* orthorhombic Fe<sub>6</sub>AlSi<sub>5</sub> (space group Immm): r2SCAN meta-GGA resistivity times mean free path along worst axis 19.9 ×10⁻¹⁶ Ω m²
* monoclinic Ca<sub>3</sub>HfSi<sub>2</sub>O<sub>9</sub> (space group P2<sub>1</sub>/c): r2SCAN meta-GGA energy of formation -3.4 eV per atom
* ZrF4 (space group P21/c), Nb on Zr's site: r²SCAN with HSE06 band edges emission width at 300 K (hole capture at charge 0) 0.77 eV
* C16H26O2S2 (space group P-1): r²SCAN+rVV10 hole mass (at 18° from the normal to the ac plane) 7.2 m_e, hole mass (at 17° from c) 20 m_e, hole mass (at 3° from the normal to the bc plane) 36 m_e
* Ba<sub>3</sub>P<sub>4</sub> (110)/MgO (100): r²SCAN+rVV10 work of separation 0.447 J/m², shortest distance across 2.73 Å, interface dipole 0.0980 eV
* trigonal Rb<sub>3</sub>SeS<sub>2</sub> (space group P321): r²SCAN+rVV10 density 3.14 g/cm³, energy above competing phases 11 meV/atom, cohesive energy 2.99 eV/atom
* film of B<sub>6</sub>P (10-11) on rhombohedral GeTe (11-20): r²SCAN+rVV10 with HSE06 band edges valence offset (film less substrate) -1.70 eV, conduction offset (film less substrate) 0.80 eV
* orthorhombic CoInGaO<sub>4</sub> (space group Imma): r²SCAN+U (remark: without LO-TO splitting) top optical phonon 687 cm⁻¹
* LuYO2(O2) (space group Cm): r2SCAN meta-GGA switching barrier upper bound 220 meV/atom, polar well depth upper bound 181 meV/atom, non-polar reference's energy above the crystal 181 meV/atom
* Ag4CdSi2S7 (space group Cc), Co on Cd's site: r²SCAN with HSE06 band edges (remark: further charges may be stable) emission width at 300 K (hole capture at charge -1) 0.31 eV
* orthorhombic Zn<sub>7</sub>CrTa<sub>16</sub>O<sub>48</sub> (space group Cmmm): r²SCANh volume 11 Å³ per atom
* BaAl<sub>2</sub>Ge<sub>0.5</sub>Si<sub>1.5</sub> (space group I4/mmm), random solid solution: r2SCAN meta-GGA mixing energy -0.1 meV/atom, interaction parameter -0.001 eV per shared site, density 3.85 g/cm³, volume above Vegard's law 0.2 %
* orthorhombic RbLiNp<sub>2</sub>Se<sub>4</sub> (space group Cmcm): r²SCAN+rVV10 mean Bader basin volume (Rb) 27.7 Å³, mean Bader basin volume (Li) 3.5 Å³, mean Bader basin volume (Np) 22.5 Å³, mean Bader basin volume (Se) 37.6 Å³
* monoclinic MgNb<sub>2</sub>O<sub>6</sub> (space group C2/m): r2SCAN meta-GGA shear modulus 50.3 GPa, Young's modulus 132 GPa, Poisson ratio 0.31, density 4.56 g/cm³, hydrostatic bulk modulus 113 GPa, universal anisotropy index 1.1 [measured: MgNb2O6 (columbite, Pbcn): density = 5.04 g/cm³]
* Ti11MnO4 (space group P63/mmc): r2SCAN meta-GGA net moment 0.0 μB per atom
* beta-TeO<sub>2</sub>: r²SCAN+rVV10 shifted to the HSE06 gap refractive index at long wavelengths 2.20, electronic permittivity 4.85, refractive index at 589 nm 2.29, birefringence at long wavelengths 0.203, birefringence at 589 nm 0.256, Abbe number 18 [measured: refractive index = 2.18 (tellurite, orthorhombic, at 671 nm), size of the birefringence = 0.35 (tellurite, single crystal, at 671 nm); TeO2 (alpha, tetragonal paratellurite, P41212): electronic permittivity = 5.38 (single crystal, along c, 300 K, FT-IR reflectance)]
* Ba2SrCaPd (space group P4/mmm): r2SCAN meta-GGA shear modulus 10.0 GPa, Young's modulus 25.4 GPa, Poisson ratio 0.27, density 3.58 g/cm³, hydrostatic bulk modulus 18.3 GPa, universal anisotropy index 0.13
* monoclinic RbV<sub>3</sub>O<sub>8</sub> (space group P2<sub>1</sub>/m): r2SCAN meta-GGA electron mass (along b) 1.9 m_e, electron mass (along a) 2.5 m_e
* CsPuSnCl6 (space group P312): r²SCAN+U field gradient Vzz (Cs) -1.89 ×10²¹ V/m², field gradient's asymmetry (Cs) 0.69, quadrupole coupling size (Cs) 0.157 MHz, highest NQR line (Cs) 0.032 MHz, field gradient Vzz (Sn) 1.16 ×10²¹ V/m², field gradient's asymmetry (Sn) 0.13
* K2NiF4-type Rb<sub>2</sub>MgF<sub>4</sub> (space group I4/mmm): DFT-LDA mean electronic relative permittivity 2.174, long-wavelength refractive index (mean over directions) 1.475, birefringence (extraordinary less ordinary index) -0.006
* monoclinic ZrO<sub>2</sub>, Ga–F defect pair (Ga<sub>Zr</sub>–F<sub>i</sub>): HSE06 hybrid DFT metastable transition level above valence band (0/-1) 2.36 eV, metastable transition level below conduction band (0/-1) 2.85 eV, metastable transition level above valence band (-1/-2) 1.77 eV, metastable transition level below conduction band (-1/-2) 3.43 eV
* wurtzite BAs (space group P63mc): HISS volume 13 Å³ per atom [measured: BAs (F-43m): volume = 13.63 Å³/atom (diffraction)]
* CaSc2O4 (space group Fd-3m), electrons: HSE06 + SOC Seebeck coefficient at 600 K (doping 1e+18 per cm³) -623 μV/K, Seebeck coefficient at 600 K (doping 1e+19 per cm³) -425 μV/K, Seebeck coefficient at 600 K (doping 1e+20 per cm³) -234 μV/K, Seebeck coefficient at 600 K (doping 1e+21 per cm³) -81 μV/K
* hexagonal ordered Sr<sub>0.5</sub>Ca<sub>0.5</sub>P (space group P-62m), As on the P site (As<sub>P</sub>), atomic position 2e: 0, 0, 0.19: r²SCAN+rVV10 with HSE06 band edges zero phonon line (hole capture at charge -1) 0.98 eV, relaxation energy (hole capture at charge -1) 0.56 eV, mean phonon energy (hole capture at charge -1) 38 meV, lower bound on the Huang Rhys factor (hole capture at charge -1) 14.7, classical barrier to nonradiative capture (hole capture at charge -1) 0.08 eV